According to mBEEF, the (110) AgAl3 surface (space group P4/nmm) (film thickness 10.2 Å) has a computed band gap E_g of 0.00 eV.
At the r2SCAN+D3(BJ) level, Ga2Te2S3 (space group C2/m) shows a mean nearest-neighbor distance d_NN(Te) of 2.535 Å and a mean nearest-neighbor distance d_NN(S) of 2.473 Å.
At the r2SCAN level, Ca4Cu4Si3 (space group Cmcm) shows a bandwidth of hyperbolic dispersion of 0.00 eV and an interband ε_2 averaged over 800–2500 nm of 25.
According to r2SCAN+U, Cr2O2(BO3) (space group C2/c) has a modulus of rigidity (G) of 110 GPa and a Young's modulus of elasticity of 282 GPa.
According to r2SCAN+U+rVV10, PbMn3I8 (space group R-3m) has an E_hull of 23 meV/atom, a density of 5.28 g cm⁻³ and a ΔH_f (incl. SOC) of -0.761 eV/atom.
At the LAK level, BaO4 (space group C2/c) shows a computed band gap E_g of 0.00 eV.
According to r2SCAN, K2(HCO3)F·H2O (space group P21/m) has an E_hull of 0.0 meV/atom, an E_coh of 4.31 eV/atom and a density of 2.10 g cm⁻³.
At the HSE06 level, Al2O3 (space group P21/c) shows a computed band gap E_g of 6.21 eV. In the lab, Al2O3 (α (sapphire), R-3c) shows a band gap of 8.8 eV.
According to r2SCAN, AgIrF6 (space group I-4m2) has an energy separation to the next valence band of the same spin of 0.33 eV.
At the r2SCAN level, NbAlB4 (space group P6/mmm) shows an intensity reflection coefficient at 450 nm of 51 %, an intensity reflection coefficient at 550 nm of 51 %, an intensity reflection coefficient at 633 nm of 54 % and an intensity reflection coefficient at 650 nm of 54 %.
At the r2SCAN+rVV10 level, HgCd2Se3 (space group Cc) shows an elastic tensor component C46 of -6.4 GPa.
According to r2SCAN's bands fitted to HSE06's (with spin-orbit coupling), ordered Sn0.75Ge0.25Se (space group Pm) (temperature: 900, bands: hse06, carriers: electrons, doping: 19) has a HSE06 band gap of the underlying bands, including spin–orbit coupling of 0.91 eV.
According to r2SCAN, Cr3AlB4 (space group Pmmm) has a highest spin moment in any atom-centred sphere of 1.53 μ_B.
At the r2SCAN level, Mg2Ta2O7 (space group P-1) shows a phonon free energy at 50 K of 72 meV/atom, a phonon free energy at 100 K of 70 meV/atom, a phonon free energy at 200 K of 61 meV/atom, a phonon free energy at 298 K of 45 meV/atom, a phonon free energy at 600 K of -39 meV/atom and a phonon free energy at 1000 K of -205 meV/atom.
According to r2SCAN, CaLaPd2Zn2 (space group P-3m1) (remark: elastically unstable) has a density of 6.62 g cm⁻³.
According to PBEsol, LuAlNb2O8 (space group Cm) has a lowest optical-branch frequency at the BZ center (negative for an imaginary mode) of 83.10 cm^-1, an average electronic part of the relative permittivity of 4.365 and an isotropically averaged refractive index n(λ → ∞) of 2.089.
According to r2SCAN, La2SeF4 (space group P42/mnm) has a valence-band hole effective mass within the ab plane of 8.1 m₀ and a hole mass parallel to the c-axis of 0.73 m₀.
At the r2SCAN with HSE06 band edges level, a carbon-on-phosphorus substitution (C_P) in MgBeSi2P4 (space group I-4) (growth conditions most conducive to defect formation) (remark: further charges may be stable) shows a defect formation energy of the +1 charge state for E_F at the valence band edge of 2.79 eV, a defect formation energy of the 0 charge state for E_F at the valence band edge of 2.77 eV and a defect formation energy of the -1 charge state for E_F at the valence band edge of 3.03 eV.
According to r2SCAN, SrPt2GeSb (space group P21/m) has an average partial charge on strontium by Bader partitioning of 1.44 e, an average partial charge on platinum by Bader partitioning of -1.03 e, an average partial charge on germanium by Bader partitioning of 0.29 e and an average partial charge on antimony by Bader partitioning of 0.34 e.
At the r2SCAN level, the (001) Ruddlesden-Popper Sr3Fe2O6 surface shows a surface ionisation energy of 3.69 eV.
At the r2SCAN+rVV10 level, the (100) Ba2P2S6 surface (space group P21/c) (S-terminated, with S and Ba beneath) shows an E − E_VBM of occupied surface states of 0.13 eV and a mean in-plane tensile surface stress of 0.2 N/m.
At the MACE-MPA-0 (machine-learned potential) level, rutile SnO2 (+1.5% isotropic strain within the (100) plane) shows a cell volume per atom of 12.7 Å^3/atom. Experimentally, unstrained SnO2 (P42/mnm) has a volume of 11.91 Å³/atom (diffraction).
At the HISS level, a neutral tin-on-germanium antisite (Sn_Ge) (site 2 of 3) in SnGe3Si10 (space group Cm) (28 atoms/cell) shows a computed widest band gap in the vicinity of the Fermi level of 1.009 eV and a computed highest occupied to lowest unoccupied eigenvalue gap of 1.009 eV.
At the BEEF-vdW level, AuGeBi (space group P3m1) shows a DOS within ~0.4 eV of E_F of 0.532 states/eV per atom.